Within MS0, Y₃LiNiCuAl₃ (P-6) is found to have a volume of 19.5 A^3/atom.
Within HSEsol+SOC, Pt₃Cu intermetallic (P6₃/mmc) is found to have a volume of 14.1 A^3/atom.
Within r²SCAN, a randomly mixed alloy of In₂Si₁.₅Ge₀.₅O₇ (C2/m) is found to have a volume of 12.2 A^3/atom.
Within HSE, zinc lead fluoride (ZnPbF₆) (R-3) (+1% uniaxial strain along [1-100]) is found to have a volume of 15.3 A^3/atom. As measured, unstrained ZnPbF6 (R-3) has a volume of 13.86 Å³/atom (diffraction).
Within r²SCAN, SrCeN2 (R-3m) is found to have a volume of 17.1 A^3/atom. In the lab, SrCeN2 (R-3m) shows a volume of 17.00 Å³/atom (diffraction).
Within HSE, hafnium germanide (Hf₂Ge) (I4/mcm) (+0.5% uniaxial strain along [001]) is found to have a volume of 19.4 A^3/atom.
Within r²SCAN, Sr₂CaPd₄Ga₃ intermetallic (P-4m2) is found to have a volume of 21.5 A^3/atom.
RePt₃ intermetallic (I4/mmm) was studied in r²SCAN, where its volume equals 14.9 A^3/atom.
titanite-type CaAlSiO₄F was studied in r²SCAN, where its volume equals 10.8 A^3/atom. Experimentally, it has a volume of 10.75 Å³/atom (diffraction).
strontium bromide (SrBr₃) (R-3c) was studied in r²SCAN, where its volume equals 31.1 A^3/atom.
Within HSE, Pd₈NiPt intermetallic (Cmmm) (remark: doubtful) is found to have a volume of 14.8 A^3/atom.
Zr₃NbMn₈ intermetallic (Cm) was studied in r²SCAN, where its volume equals 16.1 A^3/atom.
Within PET-OMat-S (machine-learned potential), magnesium mercury sulfide (MgHgS₂) (P-4m2) (at 1 GPa) is found to have a volume of 24.5 A^3/atom.
Sr₁₁In₇ intermetallic (Fm-3m) was studied in r²SCAN, where its volume equals 39.3 A^3/atom.
Within r²SCAN, Nd₂Cu₂Hg intermetallic (P4/mbm) is found to have a volume of 22.5 A^3/atom.
Within HSE, Mn2SiO4 (Pnma) is found to have a volume of 11.6 A^3/atom. In experiments on it, the volume is 11.61 Å³/atom (diffraction).
O (I4/mmm) (at 4 GPa, started as I4/mmm) was studied in rev-vdW-DF2, where its volume equals 9.7 A^3/atom.
Within r²SCAN, FeCo4Ni3 (Pmm2) is found to have a volume of 10.8 A^3/atom.
Within MACE-MPA-0 (machine-learned potential), sodium bismuth hafnium oxide (NaBiHf₂O₆) (Imm2) (-2% uniaxial strain along [001]) is found to have a volume of 13.4 A^3/atom.
silver mercury tin sulfide (Ag₂HgSnS₄) (I-42m) was studied in LDA, where its volume equals 23.3 A^3/atom.
Ag₂AtF·H₂O (P2₁) was studied in r²SCAN+rVV10, where its volume equals 16.1 A^3/atom.
lanthanum silver molybdenum oxide (LaAgMo₂O₈) (I-4) was studied in r²SCAN, where its volume equals 13.9 A^3/atom.
Within HSE, GeC (P3m1) (at 2 GPa) is found to have a volume of 11.7 A^3/atom.
Within rev-vdW-DF2, molybdenum sulfide (MoS₂) (P-6m2) (+3% biaxial strain in the (0001) plane) is found to have a volume of 19.4 A^3/atom. In the lab, unstrained MoS2 (R3m) shows a volume of 17.61 Å³/atom (diffraction).